{"formula": "amorphous hafnium titanium aluminum lanthanum oxide (Ti/(Hf+Ti+Al+La) = 0.22, Al/(Hf+Ti+Al+La) = 0.15, La/(Hf+Ti+Al+La) = 0.15)", "xc": "r2SCAN+rVV10", "remark": "a learned potential made the glass", "volumetric mass density [g/cm3]": 7.063, "tensile modulus [GPa]": 122.776, "cation coordination number (mean)": 6.113, "mean bond length [Å]": 2.117, "formation energy per atom [eV/atom]": -3.599}
{"formula": "β-GeS2", "sg": "#14", "case": "Va_S center, site 4e at 0.33 0.03 0.8, in the growth that favours it most", "xc": "r2SCAN+rVV10 with HSE06 band edges", "defect formation energy at mid-gap [eV]": 0.91}
{"formula": "tetragonal Ba2CoNbO6", "sg": "#139", "case": "at 600 K", "xc": "r2SCAN+U", "lattice thermal conductivity along the a axis [W/(m K)]": 2.3, "b-axis lattice thermal conductivity [W/(m K)]": 2.3, "phonon thermal conductivity parallel to c [W/(m K)]": 3.5}
{"formula": "rhombohedral KScTeSe", "sg": "#160", "xc": "r2SCAN+rVV10", "V_zz(K) [×10²¹ V/m²]": -1.59, "asymmetry parameter of the electric field gradient at K": 0.00, "magnitude of e²qQ/h at the K site [MHz]": 2.32, "highest-frequency K NQR line [MHz]": 1.16, "V_zz(Sc) [×10²¹ V/m²]": 0.079, "asymmetry parameter of the electric field gradient at Sc": 0.00}
{"formula": "InGaAl5P7", "sg": "R3m", "case": "-1% biaxial strain in the (0001) plane", "xc": "DFT-PBEsol", "calculated lowest direct band-gap energy E_dir [eV]": 1.521}
{"formula": "monoclinic LiCuF4", "sg": "#14", "xc": "DFT-r2SCAN", "valence-band hole effective mass at an angle of 19° to a [m_e]": 3.4, "m_h at 19° to the (001) plane normal [m_e]": 5.7, "effective mass of holes in the b direction [m_e]": 7.7}
{"formula": "arcanite (K2SO4)", "xc": "DFT-r2SCAN", "volume per atom [Å³/atom]": 15.3, "lab value": "volume 15.36 Å³/atom (200 K, diffraction)"}
{"formula": "rhombohedral RbLi2ScBr6", "sg": "#148", "xc": "DFT-HSE06", "calculated band gap [eV]": 4.66}
{"formula": "BaMg2Au2", "sg": "I4/mmm", "xc": "WC", "mean density of states in a window of roughly ±0.2 eV centred on E_F [states/eV per atom]": 0.466}
{"formula": "monoclinic La2IrO6", "sg": "#14", "xc": "DFT-r2SCAN", "hull distance [meV atom⁻¹]": 0.0, "atomisation energy per atom [eV/atom]": 6.03, "ρ_calc [g/cm3]": 7.12, "ΔH_f (incl. SOC) [eV/atom]": -2.483}
{"formula": "monoclinic Ba2CaGa2P4", "sg": "#12", "xc": "r2SCAN and r2SCAN+rVV10", "high-frequency dielectric constant": 9.45, "ionic contribution to the dielectric constant": 9.49, "refractive index (RI)": 3.07, "Δn": 0.309, "reflectivity below the band gap": 0.259, "clamped-ion polarisability [Å³ per formula unit]": 39.2}
{"formula": "orthorhombic GaSnO(BO3)", "sg": "#62", "xc": "DFT-r2SCAN", "ΔE(VB1–VB2) [eV]": 0.23}
{"formula": "orthorhombic La3AlGe", "sg": "#69", "xc": "DFT-r2SCAN", "mean La Bader volume [Å^3]": 26.4, "mean Al Bader volume [Å^3]": 32.2, "mean Ge Bader volume [Å^3]": 31.9}
{"formula": "rhombohedral Ir3PbB", "sg": "#166", "xc": "BEEF-vdW", "remark": "doubtful: it includes the strain energy of another functional's geometry", "formation energy [eV/atom]": 0.04}
{"formula": "orthorhombic CuZnO(AsO4)", "sg": "#58", "xc": "DFT-HSE06", "calculated band gap [eV]": 2.12}
{"formula": "R-3c Ti2O3(11-20) on Fm-3m MgO(100)", "xc": "r2SCAN+rVV10", "shortest nearest-neighbor distance across the interface [Å]": 1.99, "interface dipole barrier [eV]": 1.81}